Calculated properties

melt-quenched amorphous In2O3–ZnO–SnO2 (38.9 mol% In2O3, 48.6 mol% ZnO, 12.5 mol% SnO2) was studied in r2SCAN+rVV10 (remark: a learned potential made the glass), where its density equals 6.574 g/cm³, its Young's modulus equals 111 GPa, its mean coordination of the cations equals 5.26, its mean bond length equals 2.108 Å and its formation energy equals -1.71 eV/atom.

Experimentally, NaNiO2 (C2/m) has an ordered moment of 1 μB (monoclinic Jahn-Teller distorted layered structure, powder, for Ni, neutron diffraction). Within r2SCAN+U, O'3-NaNiO2 is found to have a largest atomic moment of 0.99 μB, a magnetisation of 0.00 T and a lead of parallel spins over the best other order of -4 meV per magnetic atom.

MAX-phase Mo2GaC ((0001) in-plane biaxial strain of +2%) was studied in MACE-MPA-0 (machine-learned potential), where its lowest optical phonon at the zone centre (negative if imaginary) equals 54.70 cm⁻¹.

Ba7Ta16TcO48 (Cm) was studied in r2SCAN meta-GGA (remark: the magnetic order is undecided), where its largest atomic moment equals 3.19 μB and its magnetisation equals 0.00 T.